| compound | space group | case | functional | remark | result | measured |
|---|---|---|---|---|---|---|
| NiRu$_6$Ta$_5$ | Immm | - | PBEsol | - | softest optical mode frequency at q = 0 (negative if unstable) 57.18 cm^-1 | - |
| Ga$_5$InNPAs$_4$ | Pmm2 | - | MACE-MPA-0 (machine-learned potential) | - | θ$_D$^el 310.8 K | - |
| PaNaOSe$_2$ | Cmcm | - | r²SCAN | - | electron effective mass 6.20 m₀ | - |
| Ga$_3$Nb$_2$Hf$_3$ | P6$_3$/mcm | - | r²SCAN | - | ratio of the two largest principal plasma energies (smaller/larger) 0.71; solar absorption efficiency of a flat surface 45 %; T$_{vis}$ (daylight, 200 nm thick film) 0.00 %; localized surface plasmon resonance quality factor −ε$_1$/ε$_2$ at 555 nm 0.00; 555 nm reflectivity 55 %; difference in %R between polarizations (λ = 555 nm) 3 points | - |
| Li$_5$CmO$_5$ | C2/m | - | r²SCAN | - | Cm spin moment magnitude (with SOC) 4.69 Bohr magnetons; abs(m$_{spin}$) on O (SOC) 0.09 Bohr magnetons; total m$_s$ (with SOC) 4.87 μB per formula unit | - |
| MgHg2Se2S | Cmc21 | neutral Mg vacancy, Mg-rich | r2SCAN+rVV10 | - | change in net magnetisation 0.0 Bohr magnetons | - |
| Al$_3$Cu$_4$Ir$_3$(100) | P2/m | 16.9 Å film | r²SCAN | - | electronic DOS in a window of about ±0.2 eV centered on the Fermi energy 0.442 states/eV per atom | - |
| ZnNi$_2$MnN | P4/mmm | - | r²SCAN | - | real dielectric function ε$_1$(633 nm) 1.9; imaginary part of the dielectric function at 633 nm 14 | - |
| Ir$_4$Ni$_{12}$Ge$_{10}$BAs$_5$(110) | P1 | no spin | r²SCAN | - | surface energy γ 1.2 J m⁻² | - |
| CuGePS | R3m | +3.38% shear strain between [1-100] and [11-20] | r²SCAN | - | softest optical mode frequency at q = 0 (negative if unstable) 76.40 cm^-1 | - |
| Fe6AlGe | P4/mmm | - | r2SCAN with the RPA's correction | - | RPA-corrected average energy of a set of vacancies 1.60 eV | - |
| AlAs0.4375P0.5625/GaP0.875Sb0.125 on GaAs(110) | - | - | HSE06+SOC | - | CBM of the second layer relative to the first layer 0.241 eV; VBM of the first layer relative to the second layer -0.666 eV; theoretical energy gap of the first layer 1.989 eV; theoretical energy gap of the second layer 1.564 eV | - |
| LaSb(100) (Fm-3m)/KH(100) (Fm-3m) | - | - | r2SCAN+rVV10 | - | shortest nearest-neighbour distance across the interface 2.59 angstrom; interface dipole (ID) 2.63 eV | - |
| Cr$_2$SrO$_7$ | P4$_2$/nmc | - | HSE06 | - | theoretical direct gap E$_g$^dir 3.95 eV; theoretical electronic band gap E$_g$ with SOC included 3.92 eV | - |
| LuAlO3 | R-3c | - | r²SCAN | - | distance between the nearest aluminum and oxygen atoms 1.89 angstrom; distance between the nearest lutetium and oxygen atoms 2.18 angstrom | - |
| Cr$_3$Na$_5$O$_6$ | R-3m | - | r²SCAN | - | bulk modulus B$_0$ 78 GPa | - |
| PtAc$_2$CsO$_5$ | P4/mbm | - | r²SCAN | - | average volume per atom 18 A^3/atom | - |
| low-temperature tetragonal (LTT) Nd₂NiO₄ | - | - | r2SCAN+U | - | valence-band hole effective mass within the ab plane 0.79 m₀ | - |
| GaZn$_8$Cu$_6$ | R-3 | - | r²SCAN | - | distance between the nearest copper and gallium atoms 2.44 angstrom; distance between the nearest copper and zinc atoms 2.44 angstrom | - |
| Fe$_7$Pt$_2$ | P-31m | - | PBEsol | - | E$_{form}$ 0.0 eV atom⁻¹ | - |
| SnIn$_2$Pt$_2$IrY$_3$ | Amm2 | - | r²SCAN | - | number of electrons in occupied 5p states per Sn atom 2.8; occupied Sn 5p band center relative to the Fermi level -3.13 eV | - |
| chalcostibite CuSbS2 | Pnma | -0.8% biaxial strain in the (001) plane | HSE06 | without LO-TO splitting | highest-frequency Γ mode without LO–TO splitting 352 cm^-1 | CuSbS2 (chalcostibite, Pnma): highest zone-centre phonon 335 cm⁻¹ (film, Raman) |
| Pt$_8$CaP$_2$ | C2/m | - | r²SCAN | metallic, and in good metals electrons carry most of the heat | B/G 3.53; speed of sound (longitudinal) 4.17 km s⁻¹; transverse sound velocity 1.89 km s⁻¹; average sound speed v$_{avg}$ 2.13 km s⁻¹; Debye temperature 251 K; minimum lattice thermal conductivity κ$_{min}$ 0.69 W/m-K | - |
| Ag3InGa2O6 | C2/m | - | OFR2 | - | E$_{form}$ -1.3 eV atom⁻¹ | - |